Compound  Symmetry  System  Method  Remark  Result  lab value
A15 V3Ir  -  -  r²SCAN  -  entropy of lattice vibrations at 50 K 4.8 J/(mol K); entropy of lattice vibrations at 100 K 24.8 J/(mol K); entropy of lattice vibrations at 200 K 70.4 J/(mol K); entropy of lattice vibrations at 298 K 104.4 J/(mol K); entropy of lattice vibrations at 600 K 170.4 J/(mol K); entropy of lattice vibrations at 1000 K 220.8 J/(mol K)  -
Ca12Se3F20  C2  -  a learned potential, harmonic, on a structure that the potential relaxed and DFT didn't  -  ω_upper/ω_lower of the lowest phonon gap (MLIP, 1 if none) 1; zero-point vibrational energy (ZPVE) from a machine-learning interatomic potential 45.1 meV per atom; vibrational contribution to the entropy at T = 298 K (ML potential) 864 J/(mol K)  -
tetragonal YPt6Cu  No. 123  -  r²SCAN  -  hull distance 35 meV per atom; cohesive energy Ec 5.83 eV per atom; DOS at the Fermi level 0.97 per eV per atom; band-structure Sommerfeld coefficient γ_band 18.32 mJ/(mol K²); density ρ 17.32 g cm⁻³; spin-orbit-corrected formation energy per atom -0.534 eV per atom  -
K2NiF4-type Ba2RuO4  I4/mmm  -  PBEsol+DMFT  -  electronic specific heat coefficient 19.278 mJ/(mol K²)  -
tetragonal Rb2PdF5  No. 123  -2.4% (100) biaxial strain  PBEsol+DMFT  -  electronic specific heat coefficient 10.824 mJ/(mol K²)  -
tetragonal Ti4VRu5  No. 123  -  r²SCAN  -  hull distance 13 meV per atom; cohesive energy Ec 6.21 eV per atom; DOS at the Fermi level 0.34 per eV per atom; band-structure Sommerfeld coefficient γ_band 8.1 mJ/(mol K²); density ρ 8.74 g cm⁻³  -
hexagonal CaMoB4  No. 191  -  r²SCAN  -  hull distance 75 meV per atom; cohesive energy Ec 5.80 eV per atom; DOS at the Fermi level 0.19 per eV per atom; band-structure Sommerfeld coefficient γ_band 2.70 mJ/(mol K²); density ρ 4.95 g cm⁻³  -
monoclinic Mg3Rh2In7  No. 15  -  r²SCAN  -  hull distance 0.0 meV per atom; cohesive energy Ec 3.07 eV per atom; DOS at the Fermi level 0.32 per eV per atom; band-structure Sommerfeld coefficient γ_band 8.9 mJ/(mol K²); density ρ 6.78 g cm⁻³  -
monoclinic YPd3As2  No. 12  -  r²SCAN  -  hull distance 9 meV per atom; cohesive energy Ec 4.54 eV per atom; DOS at the Fermi level 0.42 per eV per atom; band-structure Sommerfeld coefficient γ_band 5.88 mJ/(mol K²); density ρ 8.70 g cm⁻³  -
orthorhombic BaAg2AlS4  No. 23  -  r²SCAN  -  hull distance 15 meV per atom; cohesive energy Ec 4.01 eV per atom; DOS at the Fermi level 0.42 per eV per atom; band-structure Sommerfeld coefficient γ_band 7.84 mJ/(mol K²); density ρ 4.60 g cm⁻³  -
rhombohedral ZrP2Se6  No. 146  -  r2SCAN+rVV10  -  Cv (T = 50 K) 77.4 J/(mol K); Cv (T = 100 K) 135.9 J/(mol K); Cv (T = 200 K) 185.4 J/(mol K); Cv (T = 298 K) 203.4 J/(mol K); Cv (T = 600 K) 218.7 J/(mol K); Cv (T = 1000 K) 222.3 J/(mol K)  -
rhombohedral niobium monoxide (NbO)  No. 166  -  PBEsol  -  lowest zone-center optical phonon frequency (negative if imaginary) 252.8 1/cm; direction-averaged CLTE at 300 K 9.972 ppm/°C; linear thermal expansion coefficient perpendicular to the c axis at 300 K 11.09 ppm/°C; c-axis coefficient of thermal expansion (CTE) at 300 K 7.730 ppm/°C; Grüneisen parameter at 300 K 2.468; constant-pressure heat capacity at 300 K 43.52 J/(mol K)  NbO (Pm-3m): linear thermal expansion coefficient 4.8 10⁻⁶/K (295 to 1123 K, quoted in a table), heat capacity 9.86 cal/(mol K) (298 K)
monoclinic Y2Si4CN6  No. 14  -  r²SCAN  -  entropy of lattice vibrations at 50 K 9 J/(mol K); entropy of lattice vibrations at 100 K 35 J/(mol K); entropy of lattice vibrations at 200 K 104 J/(mol K); entropy of lattice vibrations at 298 K 172 J/(mol K); entropy of lattice vibrations at 600 K 342 J/(mol K); entropy of lattice vibrations at 1000 K 493 J/(mol K)  -
tetragonal Au2ZnAl  No. 99  -  r²SCAN  -  hull distance 11 meV per atom; cohesive energy Ec 3.29 eV per atom; DOS at the Fermi level 0.24 per eV per atom; band-structure Sommerfeld coefficient γ_band 2.28 mJ/(mol K²); density ρ 12.31 g cm⁻³; spin-orbit-corrected formation energy per atom -0.326 eV per atom  -
orthorhombic Mg6Pd5As  No. 71  -  r²SCAN  -  hull distance 70 meV per atom; cohesive energy Ec 3.46 eV per atom; DOS at the Fermi level 0.31 per eV per atom; band-structure Sommerfeld coefficient γ_band 8.8 mJ/(mol K²); density ρ 6.44 g cm⁻³  -
Pr3Co3Ga  Cmcm  -  r²SCAN  -  hull distance 79 meV per atom; DOS at the Fermi level 0.66 per eV per atom; band-structure Sommerfeld coefficient γ_band 10.99 mJ/(mol K²); density ρ 7.44 g cm⁻³; net magnetisation without the 4f contribution 0.00 μB per formula unit  -
Co2NiCu6  P-3m1  double counting: fixed, bands: pbesol, kelvin: 600  PBEsol+DMFT at 600 K with a fixed double counting  -  percentage of magnetic-ion-derived states at the poorer edge of the DMFT gap Eg, reported as 0 if Eg is zero or set by a wide band 0.00 %; electronic heat capacity coefficient by DMFT 81 mJ/(mol K²)  -
AuAs3Te4  I4/mmm  -  r2SCAN+rVV10  -  hull distance 99 meV per atom; cohesive energy Ec 2.81 eV per atom; DOS at the Fermi level 0.43 per eV per atom; band-structure Sommerfeld coefficient γ_band 8.16 mJ/(mol K²); density ρ 7.83 g cm⁻³; spin-orbit-corrected formation energy per atom 0.078 eV per atom  -
Co-doped Cu9Al4 (Co on 14/36 Cu sites)  -  -  r²SCAN  it fails the test of stability  volume change on formation from the elements -4.35 %; formation enthalpy -0.202 eV/atom; energy relative to competing phases 0.12 eV/atom  -
tetragonal Nd2NiO4  No. 138  -  r2SCAN+U  -  Cv (T = 50 K) 27.3 J/(mol K); Cv (T = 100 K) 69.3 J/(mol K); Cv (T = 200 K) 121.1 J/(mol K); Cv (T = 298 K) 144.9 J/(mol K); Cv (T = 600 K) 165.9 J/(mol K); Cv (T = 1000 K) 171.5 J/(mol K)  -
cubic Cu3SbS4  No. 215  -  r²SCAN  -  hull distance 18 meV per atom; cohesive energy Ec 3.56 eV per atom; DOS at the Fermi level 0.21 per eV per atom; band-structure Sommerfeld coefficient γ_band 3.92 mJ/(mol K²); density ρ 4.72 g cm⁻³; spin-orbit-corrected formation energy per atom -0.305 eV per atom  Cu3SbS4 (I-42m): formation enthalpy -248 kJ/mol (powder, 298 K, EMF); Cu3SbS4 (famatinite, I-42m): density 4.687 g/cm³ (299 K, X-ray density)
monoclinic BiCu2Te3  No. 9  -  r2SCAN+rVV10  -  hull distance 102 meV per atom; cohesive energy Ec 3.11 eV per atom; DOS at the Fermi level 0.58 per eV per atom; band-structure Sommerfeld coefficient γ_band 8.22 mJ/(mol K²); density ρ 6.88 g cm⁻³; spin-orbit-corrected formation energy per atom -0.038 eV per atom  -
monoclinic Ga4P3N  No. 8  -  r²SCAN  -  direction-averaged CLTE at 300 K 5.694 ppm/°C; Grüneisen parameter at 300 K 0.860; constant-pressure heat capacity at 300 K 169.92 J/(mol K); S_298.15 194.24 J/(mol K)  -
orthorhombic Ru3Al5  No. 35  -  PBEsol+DMFT  -  electronic specific heat coefficient 6.440 mJ/(mol K²)  -
CuAgZnAl  P4mm  -  r²SCAN  -  hull distance 50 meV per atom; cohesive energy Ec 3.05 eV per atom; DOS at the Fermi level 0.19 per eV per atom; band-structure Sommerfeld coefficient γ_band 1.80 mJ/(mol K²); density ρ 7.70 g cm⁻³  -
CmCuZnAs2  P3m1  -  r²SCAN  -  hull distance 0.0 meV per atom; cohesive energy Ec 3.73 eV per atom; DOS at the Fermi level 0.04 per eV per atom; band-structure Sommerfeld coefficient γ_band 0.11 ×10⁻⁴ k_B/K per atom; density ρ 8.73 g cm⁻³; total magnetic moment 7 μB per formula unit  -
Mg2In3Bi2  C2/m  -  r2SCAN+rVV10  -  hull distance 115 meV per atom; cohesive energy Ec 2.42 eV per atom; DOS at the Fermi level 0.34 per eV per atom; band-structure Sommerfeld coefficient γ_band 5.67 mJ/(mol K²); density ρ 7.18 g cm⁻³; spin-orbit-corrected formation energy per atom -0.029 eV per atom  -
tetragonal SrCaIr2Si2  No. 99  -  r²SCAN  -  hull distance 29 meV per atom; cohesive energy Ec 5.41 eV per atom; DOS at the Fermi level 0.49 per eV per atom; band-structure Sommerfeld coefficient γ_band 6.96 mJ/(mol K²); density ρ 7.14 g cm⁻³; spin-orbit-corrected formation energy per atom -0.820 eV per atom  -
cubic Ce6Mg23As  No. 225  -  r²SCAN  -  hull distance 0.0 meV per atom; cohesive energy Ec 2.40 eV per atom; DOS at the Fermi level 0.65 per eV per atom; band-structure Sommerfeld coefficient γ_band 45.9 mJ/(mol K²); density ρ 3.17 g cm⁻³  -
orthorhombic RbCoPuS3  No. 63  -  r²SCAN  -  hull distance 0.0 meV per atom; cohesive energy Ec 4.42 eV per atom; DOS at the Fermi level 0.14 per eV per atom; band-structure Sommerfeld coefficient γ_band 2.04 mJ/(mol K²); density ρ 5.29 g cm⁻³; spin-orbit-corrected formation energy per atom -1.497 eV per atom  -
monoclinic Ca4Ir3  No. 15  -  r²SCAN  -  hull distance 0.0 meV per atom; cohesive energy Ec 4.66 eV per atom; DOS at the Fermi level 0.50 per eV per atom; band-structure Sommerfeld coefficient γ_band 8.26 mJ/(mol K²); density ρ 7.03 g cm⁻³; spin-orbit-corrected formation energy per atom -0.412 eV per atom  -
FeAuTe4  C2/m  -  r2SCAN+rVV10  -  hull distance 53 meV per atom; cohesive energy Ec 3.16 eV per atom; DOS at the Fermi level 0.48 per eV per atom; band-structure Sommerfeld coefficient γ_band 6.84 mJ/(mol K²); density ρ 8.29 g cm⁻³; spin-orbit-corrected formation energy per atom -0.032 eV per atom  -